Calculated properties

Calculations on SrSn4(PO4)6 (space group R-3, #148) with r2SCAN yield a bulk/shear modulus ratio of 1.36, a longitudinal acoustic velocity of 5.86 km s⁻¹, a sound velocity vT (shear mode) of 3.57 km s⁻¹, a vm of 3.95 km s⁻¹, a θD of 495 K and a minimum lattice thermal conductivity of 1.3 W/(m·K).
Calculations on a silicon self-interstitial in YSi3N5 (space group P212121, #19) with DD-RSH-CAM yield a (0/-2) thermodynamic transition level above the valence band edge of 4.67 eV and a (0/-2) thermodynamic transition level below the conduction band edge of 1.23 eV.
With HSE06, we obtain for La3LuBeS7 (space group P63, #173) a computed Eg^dir of 2.40 eV and a computed band gap including spin-orbit coupling of 2.29 eV.
With HSE06, we obtain for chalcopyrite MgSiN2 (temperature: 300, grain: 20) a lattice thermal conductivity along the most conductive direction at 300 K from the Boltzmann transport equation with HSE06 of 65.80 W/(m·K), a Tr(κL)/3 of the isotope-pure crystal at 300 K from the phonon Boltzmann equation with HSE06 of 67.43 W/(m·K), a Γ_4ph/Γ_total of heat-carrying modes (300 K, BTE, HSE06) of 1.9 %, a Λ50 at 300 K (phonon BTE, HSE06) of 123.8 nm, a BTE-calculated a-axis lattice thermal conductivity κL at T = 300 K at the HSE06 level of 65.80 W/(m·K) and a bb component of the lattice thermal conductivity tensor at 300 K (BTE with HSE06 force constants) of 65.80 W/(m·K). In the lab, MgSiN2 (Pna21) shows a thermal conductivity of 23 W/(m K) (polycrystal, 300 K).
With r2SCAN + spin-orbit coupling, we obtain for Cu2MgSiTeSe3 (space group Cm, #8) (remark: The undoped crystal's own electrons and holes change the coefficient by 10 μV/K or more up to 10¹⁸ per cm³ at 900 K, and the second set's often at heavier doping and lower temperature too. Those values hang on the gap, and on giving electrons and holes the same relaxation time. r2SCAN usually makes a gap too narrow. HSE06 gives these bands a gap of 1.70 eV) a 600 K thermoelectric power (TEP) without doping of -594 μV K⁻¹ and a 900 K thermoelectric power (TEP) without doping of -389 μV K⁻¹.
With r2SCAN, we obtain for Ta2V2CN (space group P-3m1) a cell volume per atom of 12.2 Å^3/atom.
With PET-OMat-S (machine-learned potential), we obtain for W2TaAl3 (space group Cmmm, #65) a polycrystalline shear modulus in the Voigt-Reuss-Hill approximation of 76.67 GPa, a modulus of elasticity (Hill average) of 201.4 GPa, a ν_VRH of 0.313, a polycrystalline longitudinal sound velocity of 5.073 km s⁻¹, a transverse elastic wave velocity in the polycrystal of 2.646 km s⁻¹ and a Debye temperature (elastic) of 350.4 K.
With r2SCAN, we obtain for Ca2H3Br (space group P-3m1, #164) (absolute temperature 300 K) a κph with boundary scattering for 100 nm grains of 1.8 W/(m·K), a thermal diffusivity due to phonons of 1.2 mm²/s, a volumetric heat capacity at constant volume of 1.74 MJ/(m³ K) and a Cv-weighted anharmonic phonon linewidth as % of frequency of 6.0.
With SevenNet-0 (machine-learned potential), we obtain for ordered KZn0.5Cd0.5F3 (space group P4/mmm, #123) (superlattice with 2/2 periodicity) a formation energy of -2.47 eV per atom.
With r2SCAN+rVV10, we obtain for sanguite (KCuCl3) (space group P21/c) (at 300 K) a cubic-to-harmonic force ratio in percent at classical thermal displacements of 24, a 4ph percentage of the scattering rate of heat-carrying modes of 18 and a coherences' conductivity κC as a percentage of total lattice thermal conductivity of 37.
With r2SCAN + spin-orbit coupling, we obtain for TiNbMnRh (space group P4mm, #99) a m_orb(Ti) for M ∥ c of -0.005 Bohr magnetons and a m_orb(Ti) for M ∥ a of -0.006 Bohr magnetons.
With r2SCAN, we obtain for Ba2Pd4InGe (space group P-3m1, #164) a product of resistivity and electron mean free path along the least favourable axis of 188 ×10⁻¹⁶ Ω m².
With HISS, we obtain for NaCaLaBr6 (space group P3, #143) a computed band-gap energy of 5.57 eV.
Calculations on B on Si's site in 3C-SiC (space group F-43m) (in the growth that favours it most) with r2SCAN with HSE06 band edges yield a formation energy ΔEf with the Fermi level at the center of the bandgap of 1.92 eV.
With r2SCAN+rVV10, we obtain for C14H36Cd2Cl8N6 (space group P-1, #2) a hole eff. mass (2° from a) of 4.2 mₑ and a hole mass along the b-axis of 25 mₑ.
Calculations on Ba2ZnSc(BO3)3 (space group P-1, #2) with r2SCAN yield a vibrational Helmholtz energy A_vib at 50 K of 88 meV atom⁻¹, a vibrational Helmholtz energy A_vib at 100 K of 87 meV atom⁻¹, a vibrational Helmholtz energy A_vib at 200 K of 77 meV atom⁻¹, a vibrational Helmholtz energy A_vib at 298 K of 61 meV atom⁻¹, a vibrational Helmholtz energy A_vib at 600 K of -21 meV atom⁻¹ and a vibrational Helmholtz energy A_vib at 1000 K of -181 meV atom⁻¹.
With HSEsol, of the electrons alone, at long wavelengths, we obtain for ordered Hg0.25Zn0.75Se (space group Pmn21, #31) a linear birefringence of 0.033 and an optical refractive index of 2.595.
Calculations on ordered Mg0.5Hg0.5S (space group P-4m2, #115) with r2SCAN+rVV10 yield a mass per unit volume of 5.63 g cm⁻³, a formation energy with respect to competing phases of 240 meV atom⁻¹ and an energy of cohesion of 2.91 eV per atom.
With r2SCAN0, we obtain for Cs3Ta2As4O12Cl (space group P21/m) a net magnetic moment μ of 0.00 μB/atom.
With r2SCAN, we obtain for ordered Ba0.25Ca0.75Zn (space group P4/mmm, #123) an incompressibility of 31 GPa.
With r2SCAN, we obtain for Mg2Ir (space group I4/mcm, #140) a density of states at the Fermi level with spin-orbit coupling of 0.54 per eV per atom and a cohesive energy including spin-orbit coupling of 3.60 eV per atom.
Calculations on a neutral sulfur vacancy in Y2OS2 (space group P21/c, #14) (4e site (0.42, 0.22, 0.47), under S-rich conditions) with r2SCAN yield a formation energy before relaxation of 4.78 eV and a variation of the total magnetic moment of 0.0 Bohr magnetons.
With r2SCAN, we obtain for Ag2MoO4 (space group Fd-3m) a C11 of 96.8 GPa, a C12 of 78.4 GPa and a C44 of 12.9 GPa.
With r2SCAN+rVV10, we obtain for the (101) surface of AgZn2AlTe4 (space group P-42m) (remark: may be polar) a surface formation energy of 0.48 J/m^2.
Calculations on the (100) surface of Er(OH)2Cl (space group P21/m) (ending in O over H, from the bulk band edges) with HSE06 (remark: 4f levels left out) yield a surface ionization potential of 8.03 eV.
With r2SCAN+rVV10, we obtain for Ba5CrN5 (space group C2/m) a band gap pressure coefficient of 1.6 meV/GPa, a computed band-gap deformation potential dE_g/d ln V of -0.06 eV, a computed rate of change of the minimum vertical gap with the natural logarithm of volume of -0.07 eV and a B of 35.8 GPa.
With r2SCAN with HSE06 band edges, we obtain for O vacancy in Ag2Zr(SeO3)2F2 (space group Cmce) (site 16g at 0.18 0.07 0.49) (remark: further charges may be stable) a zero-phonon line for electron capture in charge state +1 of 2.08 eV, a lattice relaxation energy for electron capture by the +1 charge state of 0.89 eV, a mean phonon energy ħω for electron capture at q = +1 of 51 meV, a classical barrier for electron capture by multiphonon emission at a center of charge +1 of 0.40 eV, an emission maximum assuming radiative electron capture by a center of charge +1 of 1.19 eV and a full width at half maximum of the emission band at 300 K for electron capture at charge +1 of 0.58 eV.
Calculations on the ordered GeSe0.5S0.5(103) surface (space group P21/m, #11) (outermost layer Se, subsurface S, from the bulk band edges) with HSE06 yield a surface ionization potential of 5.62 eV. When GeSe0.5S0.5 (alloy, Pnma) is measured, the surface ionisation energy is 5.6 eV (XPS).
Calculations on cubic Mg3P2 with r2SCAN yield an energy spacing of the two uppermost valence bands of 0.00 eV.
With r2SCAN with HSE06 band edges, we obtain for lithium on the calcium site in Ca4NiO6 (space group R-3c, #167) (6a site (0, 0, 0.25), in equilibrium with the host's decomposition products) a formation energy ΔEf with the Fermi level at the center of the bandgap of 0.46 eV.
With r2SCAN, we obtain for RhCu3H (space group Imma, #74) a cell volume per atom of 10.3 Å^3/atom.
With r2SCAN+rVV10, we obtain for amorphous As12Te50Se38 (remark: a learned potential made the glass) a dens. of 5.18 g cm⁻³.